First-principles data

compound; symmetry; case; method; remark; result; measured
A15 Nb3Sb; -; at p = 6 GPa; MACE-MPA-0 (machine-learned potential); -; mean atomic volume 18.3 Å³ per atom; Nb3Sb (Pm-3n) at ambient pressure: volume = 18.24 Å³/atom (diffraction)
ordered Ta0.5Nb0.5W; Pmmm; -; GGA-PBEsol; -; "density 16.18 g/cm³; average nearest-neighbor distance 2.773 Å; lattice constant a 3.199 Å; b lattice parameter 4.530 Å; unit cell dimension c 4.545 Å; mean distance d_avg of the 8 nearest atoms from the Nb site 2.776 Å"; -
ordered BiI2.5Cl0.5; Cm; -; a fit to the RPA's screening (on r²SCAN's bands); -; reciprocal screening length 1.09 Å⁻¹; -
SrAgF4; I4/mcm; -; r²SCAN; -; "largest site-resolved magnetic moment 0.58 Bohr magnetons; saturation magnetic polarisation J_s 0.00 T; energy of the lowest non-ferromagnetic order relative to the ferromagnetic state -3 meV per magnetic atom"; -
Nb2O4(TeO3); C2; scheme: MBD-FI, parts: layers; HSE06+MBD-FI (on r²SCAN+D4's structures); -; HSE06+MBD-FI exfoliation energy 48.0 meV Å⁻²; -
Ca2MnWO6; P21/c; -; PBEsol+DMFT at 600 K; -; "relative DMFT spectral weight of the magnetic ions at the poorer gap edge (taken as 0 for no gap or a gap set by a wide band) 1 %; mean persistent Mn moment (DMFT) 4.8 Bohr magnetons"; -
SrMgGeF6; Pmn21; -; r²SCAN+rVV10; -; net magnetization 0.00 μB/atom; -
Rb2O; Pnma; -; r²SCAN; -; calculated lowest direct bandgap 2.49 eV; -
Eu(OH)2I; P21/m; -; r²SCAN+rVV10; the magnetic order is undecided; "largest site-resolved magnetic moment 6.17 Bohr magnetons; saturation magnetic polarisation J_s 0.81 T; spin polarization ratio at the Fermi energy (absolute value) 77 %; energy of the lowest non-ferromagnetic order relative to the ferromagnetic state 1 meV per magnetic atom"; -
SbOI; P4/nmm; -; HSE06 with spin-orbit coupling; -; calculated band gap E_g 1.71 eV; -
SrMg8Pt; P4/m; -; r²SCAN; -; net magnetization 0.00 μB/atom; -
LiMg2AlF8; Cmm2; -; r²SCAN; -; net magnetization 0.00 μB/atom; -
GeS; P-6m2; -; MACE-MPA-0 (machine-learned potential); -; mean atomic volume 20.5 Å³ per atom; GeS (Pnma): volume = 20.48 Å³/atom (diffraction)
Ca2Pb6Sn11O30; R-3; -; r²SCAN+rVV10; -; net magnetization 0.00 μB/atom; -
K2CaSnO4; C2/m; -; r²SCAN; -; net magnetization 0.00 μB/atom; -
HfSiC2; R3m; +1% equibiaxial strain in (0001); MACE-MPA-0 (machine-learned potential); -; mean atomic volume 13.6 Å³ per atom; -